Formula & Space group & Case & Functional & Computed energy gap [eV] & experiment \\
\hline
FePV & P21/m & - & HSE06 & 0.00 & - \\
Mg3Pb4S3Se4 & R3m & - & HSE06 & 0.76 & - \\
C11H17Br2N3Zn & P-1 & - & HSE06 & 3.53 & - \\
BeO & I4/m & - & HSE06 & 8.42 & BeO (P63mc): band gap = 10.5 eV (300 K, average over anisotropy) \\
Cu4SnSiS6 & Cm & -3.6% biaxial strain in the (001) plane & r2SCAN+D3(BJ) & 0.48 & unstrained Cu2Sn0.5Si0.5S3 (alloy, Cc): band gap = 1.4 eV \\
AsBaMoO6 & P312 & - & HSE06 & 1.61 & - \\
TeZn & P6422 & - & r2SCANh & 1.55 & TeZn (zinc blende, F-43m): band gap = 2.25 eV \\
Mg2O6TiZr & R3 & - & N12 & 3.44 & - \\
CaGa2SiZn & Imm2 & - & HSE12+SOC & 0.00 & - \\
LaNi3Si & P4mm & - & PBEsol+DMFT & 0.00 & - \\
AlFeGa & I4mm & - & HSE06 & 0.93 & - \\
CsLiS & R-3m & - & HSE06 & 1.88 & - \\
Mg6NiGa2 & P-62m & - & HSE06 & 0.00 & - \\
C20H18Fe3N4O18 & P-1 & - & r2SCAN+rVV10 & 0.49 & - \\
Sc3HfN4 & Cmmm & -1% uniaxial strain along [001] & r2SCAN & 0.00 & - \\
C2TiV3 & P3m1 & - & HISS & 0.00 & - \\
MgNb2Rh3Sb3 & Cc & - & HSE06 & 1.34 & - \\
Cd2Hg5S7 & R3m & - & HSE06 & 0.76 & - \\
O6V5 & Cm & - & HSE06 & 1.04 & - \\
BiMg2MnO6 & Cmcm & - & HSE06 & 3.51 & - \\
Al2BiInP2 & Imm2 & - & r2SCAN & 0.18 & - \\
wurtzite InN & - & - & HSE06 & 0.67 & band gap = 0.7 eV (wurtzite, 298 K, approximate) \\
Al3PSb2 & I-4m2 & (001) plane strained biaxially by -4.5%, remaining dimensions unchanged & HSE06 & 1.26 & - \\
HfNPZn & R-3m & - & HSE06 & 0.83 & - \\